Calculated properties

r2SCAN gives CoAlCr4S8 [F-43m] an isochoric specific heat capacity (298 K) of 0.551 J/g·K. PBEsol predicts that rutile SnO2 [P4_2/mnm] (under biaxial strain of +1.5% in the (100) plane, other dimensions fixed) has an energy difference ΔE with respect to the unstrained lattice of 7.036 meV/atom and a ⟨σ∥⟩ (tension positive) of 6.409 GPa. r2SCAN gives EuAsO4 [I41/amd] a formation energy relative to the convex hull of 9 meV/atom, a crystal binding energy relative to isolated atoms of 5.03 eV/atom and a calculated density of 5.85 g/cm^3. r2SCAN gives a dilute Sc solute in MoRu3 [P-6m2] (remark: it replaces Ru; with a chemical potential of -0.04 eV for the replaced atom) a solution energy referenced to the solute's elemental chemical potential of -0.66 eV. M06-2X predicts that Cu2CdSnS2Se2 [C2] (biaxial ε∥ = +1.5%, (001) plane) has a computed band gap of 3.6 eV. PET-MAD-S 1.6 (machine-learned potential) predicts that alpha-Ti [P63/mmc] (+2.4% biaxial strain in the (10-10) plane) has a lowest ω_opt(Γ) (< 0 if imaginary) of 112.0 1/cm. r2SCAN predicts that a crystalline AgTa electrode on amorphous Al2O3, interfacial oxygen 7 nm⁻² (remark: a learned potential made the glass) has a vacuum work function of the separated metal slab of 4.920 eV and an unrelaxed work of separation of 2.639 J/m2. r2SCAN+rVV10 predicts that K3BiS3 [P2_13] has a first-order pressure coefficient of the electronic gap of -8.4 meV/GPa, a computed volumetric deformation potential of the energy gap of 0.16 eV, a computed aV (lowest direct gap) of 0.15 eV and a B of 19.1 GPa. r2SCAN+rVV10 gives AgBiSBr2 [Cmcm] a cell volume per atom of 26 Å³/atom. r2SCAN with HSE06 band edges predicts that a substitutional Mg impurity at the Y site (Mg_Y) in Sr6YAl(BO3)6 [R-3] (remark: further charges may be stable) has a N_unpaired (q = 0) of 1 and a N_unpaired (q = -1) of 0.00. r2SCAN predicts that MgAgAs-type HoPdSb has a cell volume per atom of 23 Å³/atom. HSE06 gives a substitutional K impurity at the Ca site (K_Ca) in titanite-type CaGe2O5 [C2/c] (1 out of 4) an energy of substitution of 5.5 eV. r2SCAN+D3(BJ) predicts that ordered InGaSe1.5Te1.5 [P2/m] has a computed band gap of 0.0 eV. PBEsol predicts that In5AlP5Sb [Pmm2] (-1% uniaxial strain along [100]) (remark: doubtful: the gap is so narrow that the bands may be inverted) has a harmonic mean of the directional hole effective masses of 0.337 mₑ. r2SCAN+U gives CsSrCrF6 [Imma] an average atomic basin volume of cesium from Bader analysis of 36.3 Å3, an average atomic basin volume of strontium from Bader analysis of 17.0 Å3, an average atomic basin volume of chromium from Bader analysis of 7.5 Å3 and an average atomic basin volume of fluorine from Bader analysis of 15.9 Å3. r2SCAN gives SrMn2Si2 [I4/mmm] a bulk modulus B0 of 67 GPa. a learned potential, on a structure that the potential relaxed and DFT didn't predicts that Zr5Mo3C8 [P6_3/mmc] has a volume after relaxation with a machine-learning interatomic potential instead of DFT of 11.61 Å³/atom, a MLIP formation energy (MLIP-relaxed structure, no DFT relaxation) of -0.663 eV/atom and a MLP-predicted formation energy with respect to competing phases for a structure relaxed by the MLP only, without DFT of 50 meV/atom. r2SCAN+rVV10 gives a film of fcc Au(110) on orthorhombic Ba2ZnSb2(010), fit 2 (remark: this method failed a lab check: work of separation) a separation work of 1.43 J/m2. HSE06 gives NaAg2TlCl6 [R3] a lowest ω_opt(Γ) (< 0 if imaginary) of 31.08 1/cm. r2SCAN predicts that Tc3Ru [P6_3/mmc] has a technetium 4d occupation number per atom of 6.0, a centre of gravity of the occupied Tc 4d states with respect to the Fermi energy of -2.74 eV, a ruthenium 4d occupation number per atom of 7.2 and a centre of gravity of the occupied Ru 4d states with respect to the Fermi energy of -2.90 eV. r2SCAN predicts that LiLu(CN2)2 [Pbcn] has a formation energy relative to the convex hull of 0.0 meV/atom, a crystal binding energy relative to isolated atoms of 5.91 eV/atom and a calculated density of 4.35 g/cm^3. PBEsol predicts that Zr4In2BC [P-3m1] has a ρ(300 K) of 32 μΩ cm. r2SCAN gives Zr2S [Pnnm] (remark: without LO-TO splitting) a highest Γ-point phonon frequency of 332 1/cm. r2SCAN gives BaSr2CaPd [P4/mmm] a product of resistivity and electron mean free path along the least favourable axis of 32.0 ×10⁻¹⁶ Ω m² and a current spin polarisation P of -36 %. r2SCAN gives Mn2Co3Zn3 [Pmmm] a rigidity modulus of 63.4 GPa, an elastic modulus (E) of 166 GPa, a lateral contraction ratio ν of 0.31, a calculated density of 8.07 g/cm^3, a B of 141 GPa and an elastic anisotropy index Aᵁ of 3.9. LDA gives BaPbSe2 [P63/mmc] a bulk modulus B0 of 50 GPa. HSE06+D3 gives Bi3SbSeTe5 [R3m] a computed min. direct gap of 0.767 eV. r2SCAN + SOC predicts that WSeS [P-6m2] (remark: The undoped crystal's own electrons and holes change the coefficient by 10 μV/K or more up to 10¹⁸ per cm³ at 600 K and up to 10¹⁹ at 900 K, and the second set's often at heavier doping and lower temperature too. Those values hang on the gap, and on giving electrons and holes the same relaxation time. r2SCAN usually makes a gap too narrow. HSE06 gives these bands a gap of 0.98 eV) has an intrinsic Seebeck coefficient at 600 K of -149 μV/K and an intrinsic Seebeck coefficient at 900 K of -121 μV/K. r2SCAN+D3(BJ) predicts that GeAsSe [Pnna] (+2.25% biaxial strain in the (001) plane) has a lattice constant a of 5.196 Å, a length of lattice vector b of 10.41 Å, a lattice parameter c of 11.61 Å, a calculated density of 4.792 g/cm^3, an average nearest-neighbour interatomic distance of 2.405 Å and a minimum first-shell coordination distance d_min of Ge of 2.369 Å. Experimentally, GeAsSe (Pnna) has a = 5.062, b = 10.117, c = 11.687 Å (diffraction, on the paper's own axes). Experimentally, unstrained GeAsSe (Pnna) has a density of 5.03 g/cm³ (X-ray density, X-ray diffraction). r2SCAN + SOC predicts that mobile holes (h⁺) in Ba2Cu3P4 [Ibam] (remark: The undoped crystal's own electrons and holes change the coefficient by 10 μV/K or more up to 10²¹ per cm³ at 300 K, up to 10²¹ at 600 K and up to 10²¹ at 900 K, and the second set's often at heavier doping and lower temperature too. Those values, of which some even have their sign reversed, hang on the overlap, and on giving electrons and holes the same relaxation time. r2SCAN can close a real gap. HSE06 gives these bands no gap) has a Seebeck coefficient S at T = 600 K and doping concentration 1e+18 cm⁻³ of 0 μV/K, a Seebeck coefficient S at T = 600 K and doping concentration 1e+19 cm⁻³ of 0 μV/K, a Seebeck coefficient S at T = 600 K and doping concentration 1e+20 cm⁻³ of -1 μV/K and a Seebeck coefficient S at T = 600 K and doping concentration 1e+21 cm⁻³ of -12 μV/K. r2SCAN predicts that Mg3InSn2 [Cmmm] has a density of states at the Fermi level of 0.39 per eV per atom. r2SCAN gives Hf2CB [P4/nmm] a ΔEf of -0.8 eV/atom.